DFT results

According to r²SCAN, Y4ScSe5 (I4/mmm) has a shear modulus of 35.3 GPa, an E of 92.9 GPa, a Poisson's ratio of 0.32, a crystallographic density D_x of 5.68 g/cm³, an inverse volume compressibility of 84.4 GPa and a universal anisotropy of 2.8.
According to HSE, Sb(Sn) in monoclinic Sn2Mg2As3P (C2, No. 5) has a (0/+1) level relative to the valence band maximum of 1.36 eV and a (0/+1) level's depth below the conduction band minimum of 0.13 eV.
According to optB88-vdW, chalcopyrite CdGeAs2 has a lattice parameter a of 6.038 Å and a c-axis length of 11.433 Å. Measurements on it find a = 5.943 Å.
At the r2SCAN with HSE06 band edges level, Ga(i) in orthorhombic Ga2S3 (Imm2, No. 44) shows a FWHM at 300 K of the luminescence from electron capture by a centre of charge +3 of 0.37 eV.
According to r2SCAN+rVV10, a LiPd (10-10)/CsGeI3 (11-20) stack, fit 2 (remark: this method failed a lab check: work of separation) has a separation work of 1.29 J/m2.
At the HSE06 + SOC level, orthorhombic Cu2SiTe2Se (Cmc21, No. 36) shows an intrinsic a-axis thermopower at 600 K of -319 μV/K, an intrinsic a-axis thermopower at 900 K of -206 μV/K, a Seebeck tensor component S_bb at 600 K without doping of -148 μV/K, a Seebeck tensor component S_bb at 900 K without doping of -78 μV/K, an undoped c-axis Seebeck coefficient at 600 K of -215 μV/K and an undoped c-axis Seebeck coefficient at 900 K of -126 μV/K.
At the r²SCAN level, trigonal CuAg2Pt3 (P-3m1, No. 164) (remark: without LO-TO splitting) shows a highest optical phonon frequency at Γ of 236 cm-1.
At the SevenNet-0 (machine-learned potential) level, Ta2Co (I4/mcm) shows a mean atomic volume of 16 Å³/atom. When Ta2Co (I4/mcm) is measured, the volume is 15.49 Å³/atom (diffraction).
According to HSE, monoclinic C12H15NO8S (P21, No. 4) has a calculated minimum vertical gap between the valence and conduction bands of 6.55 eV and a calculated band gap including spin-orbit coupling of 6.49 eV.
At the PET-OMat-S (machine-learned potential) level, Ba4N2ClI (R-3m) shows a formation enthalpy of -1.2 eV/atom.
At the r²SCAN level, the (100) surface of ZnS2 (Pa-3) (ending in S over Zn, from the bulk band edges) shows a surface ionisation energy of 5.3 eV.
At the r2SCAN with HSE06 band edges level, Cl(Se) in triclinic Mo2RuSe4 (P-1, No. 2) (Wyckoff 2i, x = 0.28, y = 0.79, z = 0.78, growth conditions giving the defect its lowest formation energy) shows a formation energy with the Fermi level at midgap of 0.50 eV.
At the r²SCAN level, monoclinic Bi8SiF6 (C2/c, No. 15) shows a magnetic moment of 0.0 μ_B/atom.
At the r2SCAN+rVV10 and HSE06 level, triclinic C2H12F6N2O6P2U2 (P-1, No. 2) shows a highest polar LO phonon frequency of 3411 cm-1.
At the r2SCAN+rVV10 level, trigonal Zr2HfSe6 (P-3m1, No. 164) (calculated at 600 K) shows an a-axis lattice thermal conductivity of 4.8 W/(m K), a b-axis lattice thermal conductivity of 4.8 W/(m K) and a κ_L,c of 0.60 W/(m K).
At the SCAN level, xenotime-type ScPO4 shows a calculated electronic band gap of 5.2 eV. As measured, ScPO4 (I41/amd) has a band gap of 7.2 eV.